Calculated properties

TlAlF4 [C2/c], at 300 K by DFT (r2SCAN) => lattice thermal conductivity (a) 0.96 W/(m K), lattice thermal conductivity (b) 3.2 W/(m K), lattice thermal conductivity (c) 3.5 W/(m K)
intermetallic LaNi2Al3 [Cmcm, No. 63] by DFT (r2SCAN) => electron phonon coupling lambda 0.22, three lowest branches share of lambda 21 %, superconducting temperature 0.00 K, superconducting temperature anisotropic 0.00 K, Sommerfeld coefficient with phonon enhancement 7.4 mJ/(K² mol of formula units), states of both spins at Fermi level 0.43 per eV per atom
Pt3Sn [P63/mmc] by DFT (r2SCAN) => field gradient Vzz (Sn) -4.68 ×10²¹ V/m², field gradient's asymmetry (Sn) 0.00
Pnma PdSi(011)/P2_1/c SrNb2O6(101) interface by r2SCAN+rVV10 with HSE06 band edges (remark: this method failed a lab check: a barrier's change between two metals on one substrate) => electron barrier 0.24 eV, hole barrier 4.27 eV
intermetallic Ca2Ir2Ni [Immm, No. 71], (100) surface plane, 6.5 Å film by DFT (r2SCAN) (remark: doubtful) => density of states within about 0.2 eV of the Fermi level 0.938 states/eV per atom
Sc6Rh5 [I4/mmm] by DFT (r2SCAN) (remark: the magnetic order is undecided) => magnetic moment 0.13 μB/atom
Fr2EuAgF6 (francium europium silver fluoride) [Fm-3m, No. 225] by DFT (r2SCAN) => formation energy -2.98 eV/atom
YPt2Ge2 (yttrium platinum germanide) [C2/m, No. 12] by DFT (r2SCAN) => resistivity times mean free path along worst axis 19.9 ×10⁻¹⁶ Ω m²
potassium uranate (K2UO4) [I4/mmm, No. 139] by DFT (r2SCAN) => magnetic moment 0.00 μB/atom
amorphous Ga26Ge25Se49 by r2SCAN with HSE06's shift (remark: a learned potential made the glass; this method failed a lab check: Tauc gap, between like materials) => calculated Tauc gap 1.053 eV
Mg2RuGe2 (magnesium ruthenium germanide) [C2/m, No. 12] by DFT (r2SCAN) => volume 17.9 Å³/atom
Zn2GeO4 [Imma] by DFT-PBEsol => volume 10.5 Å³/atom [measured: Zn2GeO4 (R-3): volume = 13.41 Å³/atom (diffraction)]
HfO2 [Pca21], In migration by the interstitial mechanism, polar orthorhombic, charge +3 by hybrid DFT (HSE06) (remark: r2SCAN's barrier changed by +0.53 eV from the smaller supercell to the larger, so it may not be converged in the cell's size) => migration barrier (along [0 0 1]) 2.29 eV
intermetallic Cr3Co [Pm-3n, No. 223] by optB88-vdW => density of states within about 0.4 eV of the Fermi level 1.403 states/eV per atom, spin polarisation near the Fermi level -2.21 %, largest spin moment on one atom 0.663 μB
ReFeP [Pnma], (210) surface, ending in P over Re by DFT (r2SCAN) => surface energy 2.41 J/m2
BaSn3S4 (barium tin sulfide) [Pm, No. 6] by r2SCAN+rVV10 => field gradient Vzz (Ba) -8.45 ×10²¹ V/m², field gradient's asymmetry (Ba) 0.51, quadrupole coupling size (Ba) 48.2 MHz, highest NQR line (Ba) 25.2 MHz
BaCaZnTe3 (barium calcium zinc telluride) [Cmcm, No. 63] by r2SCAN + SOC => undoped carriers of each sign (900 K) 6.4e+15 per cm³
CALGO (CaGdAlO4) [I4mm, No. 107] by DFT (r2SCAN) => mean spins with what they induce (Gd) 7 μB
Zn2InSb2 (zinc indium antimonide) [I4/mmm, No. 139] by r2SCAN+rVV10 => mean Bader basin volume (Zn) 16.0 Å³, mean Bader basin volume (In) 27.5 Å³, mean Bader basin volume (Sb) 31.6 Å³
boron monoselenide (BSe) [Fmm2, No. 42] by r2SCAN+D3(BJ) => lowest optical phonon at the zone centre (negative if imaginary) 123.3 cm⁻¹
SrPbTeO6 [P312, No. 149], +4.5% shear strain between [0001] and [11-20] by DFT (r2SCAN) => calculated band gap 2.33 eV
Pb2PdCl6 (lead palladium chloride) [P2_1/c, No. 14], (001) surface plane, 16.1 Å film by rev-vdW-DF2 => surface electron affinity 4.84 eV
HgIn4SnS8 (mercury indium tin sulfide) [R3m, No. 160] by DFT (r2SCAN) => calculated band gap 0.00 eV
P6/mmm HfB2(11-20) on Fm-3m Co(100) by r2SCAN+rVV10 => work of separation 4.20 J/m², shortest distance across 2.11 Å, contact potential -0.13 eV